First-principles data

According to r²SCAN, V₂CrO₇ (P1̄) (remark: the magnetic order is undecided) has a maximum local moment m_max of 1.61 Bohr magnetons, a μ_0M of 0.15 T and a magnetic energy difference ΔE = E_other − E_FM (lowest-energy other order) of 0.0 meV per magnetic atom.
According to PBE+D3(BJ), a 2D sheet of B₄N₃P (R3̄m) (3L) has a cleaving energy of 0.31 J/m².
According to r²SCAN, V₄SeS₃ (P6̄m2) has an atomic volume of 16.4 Å³ per atom.
At the r²SCAN level, BaFeO3 (I4/mmm) shows a D_calc of 6.45 g/cm^3, an E_hull (compound itself excluded from the hull) of 58 meV per atom, an E_coh of 5.25 eV per atom and a total DOS at the Fermi energy of 0.11 per eV per atom. Experimentally, BaFeO3 (perovskite type) has a density of 6.303 g/cm³ (X-ray cell volume).
At the r²SCAN level, monoclinic InSe (C2/m) shows a calculated Kane energy at the minimum direct band gap of 2.86 eV and a calculated optical absorption edge minus bandgap of 0.40 eV.
According to GGA-PBE, Al₂Ru (Fddd) has an atomic volume of 14.1 Å³ per atom.
At the HSE06+D3 level, CrTlS₂ (R3m) shows a formation energy of -0.93 eV per atom.
At the r²SCAN level, sulvanite-type VCu₃Se₄ shows a D_calc of 5.32 g/cm^3, an E_hull (compound itself excluded from the hull) of -126 meV per atom and an E_coh of 3.88 eV per atom.
According to r²SCAN, Mg₄BaSi₂ (P4₂/mnm) has a calculated energy band gap of 0.00 eV.
At the r²SCAN level, AuLuGe (P6₃mc) shows an atomic volume of 19.9 Å³ per atom. Experimentally, it has a volume of 19.68 Å³/atom (diffraction).
At the HSE level, AlB₃O₆ (C2/c) shows a calculated energy band gap of 6.80 eV.
According to r²SCAN, OsV₄Si₃ (P4̄m2) has a frequency of the highest optical mode at q = 0 neglecting LO–TO splitting of 510 cm-1, a lowest optical phonon frequency of 109 cm-1 and a r.m.s. frequency √⟨ω²⟩ of the vibrational modes of 261 cm-1.
According to HSE, RePbO₄Cl (Pmn2₁) has a calculated energy band gap of 4.38 eV.
According to PBEsol with the coupling to phonons, TiSi (Cmcm) has a Sommerfeld coefficient of 1.67 mJ/(mol K²).
According to r²SCAN, B2 LaMg (Pm3̄m) (+2% strain applied along the [001] axis) (remark: doubtful) has an electron-phonon coupling parameter of 0.654.
According to GGA-PBE, MgP2W2O10 (P1) has a D_calc of 5.300 g/cm^3, a nearest-neighbor distance averaged over all atoms of 1.673 Å, a unit cell dimension a of 5.333 Å, a cell length b of 5.528 Å, a c-axis lattice parameter of 7.413 Å and an average nearest-neighbor distance at the 6-coordinate W site of 2.032 Å.
According to r²SCAN, AuPd (I4₁/amd) has a phonon contribution to the resistivity at T = 300 K along the best-conducting axis of 3.34 micro-ohm cm, a resistivity anisotropy ρ_max/ρ_min of 1.23, a r2SCAN electron-phonon resistivity at 77 K in the Ziman approximation of 0.66 micro-ohm cm, a temperature coefficient of the phonon-limited resistivity at 300 K in r2SCAN of 0.35 % per K, an electron transport lifetime τ_tr at 300 K (Drude model, r2SCAN) of 62.4 fs and a plasma energy ħω_p (r2SCAN) of 4.70 eV.
According to mBJ, InP3O9 (Cc) (remark: doubtful) has a harmonic mean of the directional hole effective masses of 3.810 mₑ.
According to r²SCAN with independent particles and HSE06's gap, at 589 nm, CdK₂O₂ (Pbcn) has a Δn at 589 nm (for hν < direct E_g) of 0.130 and a n at 589 nm (for ħω < direct E_g) of 1.89.
According to HSE, IrZnCsF₆ (Imma) has a calculated energy band gap of 3.75 eV.
According to GGA-PBEsol, Ti (P6/mmm) (at p = 4 GPa) has a unit cell dimension a of 4.466 Å, a c-axis lattice parameter of 2.772 Å, a D_calc of 4.980 g/cm^3, a nearest-neighbor distance averaged over all atoms of 2.643 Å, a minimum first-shell distance around Ti of 2.578 Å and a distance from Ti to its farthest first-shell neighbor of 2.927 Å. Experiment gives Ti (P63/mmc) at ambient pressure a density of 4.5 g/cm³ (298 K). Experiment gives Ti (omega, P6/mmm) a = 4.614, c = 2.832 Å (polycrystal, metastable phase retained after 11 GPa shock, high purity, neutron diffraction).
At the GGA-PBEsol level, Rb₂Sb₂Al₂O₇ (P3̄m1) shows an effective mass of electrons of 0.72 mₑ.
At the r²SCAN+rVV10 level, YIO₄ (Cmcm) shows a mean refractive index change per unit pressure of 5.61 10⁻³ per GPa, a maximum stress-optic coefficient of 14.9 per TPa, a max. AOFM for longitudinal acoustic waves of 8.13 10⁻¹⁵ s³/kg and a Brillouin figure (n⁷p²/ρv)_max of 413.7 10⁻⁹ m² s/kg.
According to GGA-PBEsol, Rh₂Ru₂Li (R3̄m) has an Allen–Dynes logarithmic average frequency of 22.5 meV and a λ × mean-squared phonon energy of 178 meV².